Calculated properties

Hf2GeTiO8 (Cmm2) / DD-RSH-CAM / theoretical smallest direct gap: 5.049 eV
potassium cadmium tin sulfide K2CdSnS4 (C2, No. 5) / PBEsol / theoretical smallest direct gap: 1.886 eV
C4H6N2S4 (P-1, No. 2), at 1 GPa / HSE06+D3 / theoretical smallest direct gap: 2.026 eV
strontium gold antimonide Sr2AuSb (Fm-3m, No. 225) / HSE06 / theoretical smallest direct gap: 0.967 eV
magnesium sodium tin selenide MgNa2SnSe4 (I-4, No. 82) / HSE06 (remark: doubtful: it relaxed to a cell whose proportions differ from the given one's by over 8%) / theoretical smallest direct gap: 2.767 eV / hole mass (harmonic mean over directions): 0.647 m_e / shear modulus (Hill average): 8.20 GPa / Young's modulus (Hill average): 22.20 GPa / elastic constant C11: 46.86 GPa / elastic constant C12: 22.15 GPa
Pb2La2ZnW2O12 (R-3) / SCAN / theoretical smallest direct gap: 3.239 eV
MgTe (F-43m), +1% uniaxial strain along [001] / HSE12 / theoretical smallest direct gap: 3.496 eV; vs lab value: unstrained MgTe (F-43m): band gap = 3.6 eV
C3ClN (P21/m, No. 11), at 4.5 GPa / r²SCAN+D3(BJ) / theoretical smallest direct gap: 3.425 eV